DFT results

r2SCAN0 predicts that 2H-AgGaO2 (P63/mmc) has a calculated direct band gap of 4.622 eV. Experimentally, AgGaO2 (β, Pna21) has a band gap of 2.1 eV.

HSE06@PBE predicts that wurtzite ZnO (P63mc) (at 6 GPa) has a calculated direct band gap of 2.662 eV. Experimentally, ZnO (P63mc) at ambient pressure has a band gap of 3.2 eV (300 K).

WC gives B1 BaS (at 6 GPa) a calculated direct band gap of 1.843 eV. Experimentally, BaS (NaCl type, Fm-3m) at ambient pressure has a smallest direct gap of 3.94 eV (single crystal, 2 K, direct gap at X point).

r²SCAN gives B1 PbS (-1.5% isotropic strain within the (001) plane) a calculated direct band gap of 0.593 eV. As measured, unstrained PbS (rocksalt, Fm-3m) has a smallest direct gap of 0.41 eV (300 K, direct).

optB88-vdW predicts that HfSiC2 (R3m) (+1% uniaxial strain along [0001]) has a calculated direct band gap of 1.287 eV.

GW (G0W0@PBE) gives GeSi3 (P3m1) (+0.8% isotropic strain within the (0001) plane) a calculated direct band gap of 1.141 eV.

r²SCAN gives the (0001) face of rh-In2O3 (thickness t = 4.9 Å) a calculated direct band gap of 1.634 eV. In experiments on bulk In2O3 (Ia-3), the optical gap is 3.7 eV (roughly, the onset of strong absorption, above a weak onset, at an unstated temperature).

PBE+U predicts that TiSnSi2O8 (P-4m2) (on the lattice of SnSi2GeO8) has a calculated direct band gap of 3.851 eV.

GGA-PBEsol gives CaSnN2 (R-3m) a calculated direct band gap of 0.957 eV.

HSE06@PBE predicts that GaAl2P3 (Imm2) has a calculated direct band gap of 2.634 eV.

GW (G0W0@PBE) gives rock-salt SrSe (at 8 GPa) a calculated direct band gap of 3.654 eV. In the lab, SrSe (NaCl structure, Fm-3m) at ambient pressure shows a smallest direct gap of 4.47 eV (2 K, at X).

HSE06 gives rock-salt CaSe (Fm-3m) a calculated direct band gap of 4.004 eV. Experimentally, CaSe (Fm-3m) has a smallest direct gap of 4.9 eV.

PBEsol0 gives RbICl2 (R-3m) (in the CsICl2 lattice) a calculated direct band gap of 4.155 eV.

r²SCAN gives BaGaGeH (P3m1) a calculated direct band gap of 0.552 eV.

HSE03 gives AlBN2 (R3m) (+3% isotropic strain within the (0001) plane) a calculated direct band gap of 4.947 eV.

HSE06 predicts that 3C-SiC (F-43m) has a calculated direct band gap of 5.756 eV. Experiment gives it a smallest direct gap of 6.0 eV (cubic, 300 K).

HSE06@PBE predicts that InGaN2 (R3m) (at 1 GPa) has a calculated direct band gap of 1.203 eV. Experiment gives In0.5Ga0.5N (alloy, wurtzite, P63mc) a band gap of 1.75 eV (film, 295 K, optical absorption).

HSE06@PBE predicts that InGaS2 (P-3m1) has a calculated direct band gap of 1.886 eV.

HSE06@PBE gives LaAl3O6 (R3) (on the lattice of InAl3O6) a calculated direct band gap of 6.732 eV.

LDA predicts that CdS (P63mc) (in the CdSe lattice) has a calculated direct band gap of 0.724 eV. As measured, unstrained CdS (P63mc) has a band gap of 2.42 eV (bulk).

HSE06@PBE predicts that BN (Fmm2) (+1.5% isotropic strain within the (010) plane) has a calculated direct band gap of 5.799 eV. Experimentally, BN (hexagonal (h-BN), P63/mmc) has a smallest direct gap of 6.45 eV (film, doped, 300 K, photocurrent excitation spectroscopy).

HSE06@PBE predicts that HfZrS2Se2 (Pm) (uniaxial [010] strain of +1.6%) has a calculated direct band gap of 1.473 eV.

r²SCAN predicts that 3C-AlN has a calculated direct band gap of 4.881 eV. As measured, AlN (F-43m) has a smallest direct gap of 5.93 eV (film, spectroscopic ellipsometry).

PBE+D3(BJ) gives a two-dimensional crystal of Mo2SSe3 (P21/m) (layer count 2) a calculated direct band gap of 1.310 eV.

HSE06@PBE predicts that defect chalcopyrite HgAl2Se4 (I-4) has a calculated direct band gap of 2.398 eV.

GW (G0W0@PBE) predicts that Li3As (Fm-3m) has a calculated direct band gap of 3.453 eV.

GGA-PBEsol predicts that MgCdCo4O8 (F-43m) has a calculated direct band gap of 0.458 eV.

PBE0+D3(BJ)-ATM gives KMgScN2 (P-4m2) a calculated direct band gap of 4.192 eV.

HSE06@PBE predicts that LiBiZr2Se6 (Pmm2) (at 2 GPa) has a calculated direct band gap of 1.811 eV.

GW (G0W0@LDA) predicts that cubic CaSnO3 has a calculated direct band gap of 4.603 eV.

GGA-PBE predicts that K3As (P63/mmc) has a calculated direct band gap of 0.264 eV.

GGA-PBE gives wurtzite CdSe (P63mc) (at 4 GPa) a calculated direct band gap of 0.678 eV. Experiment gives CdSe (wurtzite, P63mc) at ambient pressure a band gap of 1.73 eV (at Γ).